{"compound": "ScAu", "space_group": "Pnma", "experimental value": "ScAu (Pm-3m): volume = 19.14 Å³/atom (diffraction)", "method": "DFT (r2SCAN)", "average volume per atom [A^3/atom]": 20.1}
{"compound": "Zr₂InN", "space_group": "R-3m", "method": "r²SCAN-L", "average volume per atom [A^3/atom]": 17.6}
{"compound": "NdNiO2", "space_group": "P4/mmm", "experimental value": "volume = 12.61 Å³/atom (diffraction)", "method": "r²SCAN+U", "average volume per atom [A^3/atom]": 12.7}
{"compound": "AgTlO₂", "space_group": "R-3m", "system": "(11-20) in-plane biaxial strain of +1.2%", "method": "DFT (PBEsol)", "average volume per atom [A^3/atom]": 16.3}
{"compound": "(Ga₀.₈₇₅Rh₀.₁₂₅)₂Se₃", "space_group": "Cc", "system": "random alloy", "method": "DFT (r2SCAN)", "average volume per atom [A^3/atom]": 25.1}
{"compound": "Ta₄RuC₂", "space_group": "Cmcm", "method": "DFT (r2SCAN)", "average volume per atom [A^3/atom]": 13.8}
{"compound": "Ba₂DyUO₆", "space_group": "I4/m", "method": "r²SCAN+U", "average volume per atom [A^3/atom]": 16.5}
{"compound": "CaCu₂BS₄", "space_group": "I-42m", "method": "DFT (r2SCAN)", "average volume per atom [A^3/atom]": 16.7}
{"compound": "molybdomenite (lead(II) selenite)", "experimental value": "volume = 16.00 Å³/atom (diffraction)", "method": "DFT (r2SCAN)", "average volume per atom [A^3/atom]": 16.0}
{"compound": "Ni₃ZnGa₂", "space_group": "P-6m2", "method": "DFT (r2SCAN)", "average volume per atom [A^3/atom]": 13.9}
{"compound": "Ta₂NbSi₂", "space_group": "P4/mbm", "method": "PET-OMAD-S (machine-learned potential)", "average volume per atom [A^3/atom]": 15.5}
{"compound": "MnRu2Se5", "space_group": "Pca21", "method": "r²SCAN+rVV10", "average volume per atom [A^3/atom]": 18.0}